First-principles data

1. Cd5Zr2Se4Cl10 (#3): r2SCAN+rVV10 mean electron mass 0.28 m_e
2. HfWMoC3 (#156): PET-OMAD-S (machine-learned potential) volume 10.8 Å³/atom
3. Pd2AgSn (#187): r2SCAN+rVV10+SOC volume 19.2 Å³/atom
4. RbTl3PbTe3 (#12): r2SCAN+rVV10 net moment 0.00 μB/atom
5. ordered Ge0.25Si0.75 (#156): DFT-PBEsol elastic constant C33 200.9 GPa, elastic constant C44 46.10 GPa, Poisson's ratio (Hill average) 0.226, Vickers hardness (empirical estimate) 8.871 GPa, longitudinal speed of sound in a polycrystal 7.247 km/s, transverse speed of sound in a polycrystal 4.312 km/s
6. KCuP (#194): r2SCAN+rVV10 net moment 0.00 μB/atom
7. rock-salt CaSe (#225): DFT-PBEsol shear modulus (Hill average) 34.71 GPa, Young's modulus (Hill average) 85.21 GPa, elastic constant C11 118.7 GPa, elastic constant C12 18.86 GPa, elastic constant C44 27.12 GPa, Poisson's ratio (Hill average) 0.228
8. vacancy-ordered double perovskite Rb2TeCl6: DFT-HSE06 calculated band gap 3.27 eV; vs experimental value: optical gap 2.38 eV (300 K, diffuse reflectance)
9. NiMoN2 (P63/mmc): DFT-r2SCAN largest atomic moment 1.47 μB, magnetisation 0.00 T, lead of parallel spins over the best other order -48.4 meV per magnetic atom
10. NaSrCu2P2 (#187): DFT-r2SCAN density 4.19 g/cm³, energy above competing phases 38 meV/atom, cohesive energy 3.55 eV/atom, states at Fermi level 0.23 per eV per atom
11. Na2MnIn (F-43m): r2SCANh density 3.83 g/cm³
12. AlGaNAs (#25): DFT-PBE density of states within about 0.2 eV of the Fermi level 0.155 states/eV per atom, mean Fermi velocity 4.597 10⁵ m/s